Within HSE06, Ag3PtRh3O8 (space group C2/m, No. 12) is found to have a calculated bandgap of 2.10 eV.
orthorhombic MgSiN2 (space group Pna21) was studied in r2SCANh, where its calculated bandgap equals 5.50 eV. Measurements on MgSiN2 (Pna21) find a band gap of 5.6 eV (wurtzite-type superstructure, orthorhombic, powder, X-ray absorption and emission spectroscopy).
Ca5Y3Mn3Ti5O24 (space group P1, No. 1) was studied in HSE06, where its calculated bandgap equals 1.84 eV.
HgInZrI6 (space group P312, No. 149) was studied in HSE06, where its calculated bandgap equals 0.47 eV.
Within HSE06, K3PtHS2O6Cl2 (space group Cmc2_1, No. 36) is found to have a calculated bandgap of 4.59 eV.
Within HISS, LaCoNiAs2 (100) (space group I-4m2, No. 119) (8.1 Å film) is found to have a calculated bandgap of 0.00 eV.
Within r2SCAN, Cu2MoBr6 (space group R-3, No. 148) is found to have a calculated bandgap of 0.00 eV.
Within r2SCAN, BiMgAtO6 (space group P312, No. 149) is found to have a calculated bandgap of 0.54 eV.
In4GaAsSb4 (space group Imm2) (at 4.5 GPa) was studied in PBE0, where its calculated bandgap equals 1.17 eV.
Within HSE06, RbGe2Br5 (space group Cmcm) is found to have a calculated bandgap of 2.17 eV.
KInCl3 (space group R-3) was studied in DD-PBE0, where its calculated bandgap equals 4.10 eV.
Within DD-r2SCANH, CsKCAs2 (space group Cm, No. 8) (3 + 3 superlattice) is found to have a calculated bandgap of 2.77 eV.
NaYRuH6 (space group F-43m) was studied in HSE06, where its calculated bandgap equals 3.95 eV.
Within HSE06, Ba3Sc2O7 (space group I4/mmm) is found to have a calculated bandgap of 0.00 eV.
RaYBr5 (space group C2/c) was studied in r2SCAN+rVV10, where its calculated bandgap equals 3.59 eV.
Tl3Zn2Cl2F5 (space group I4/mmm, No. 139) was studied in r2SCAN+rVV10, where its calculated bandgap equals 3.08 eV.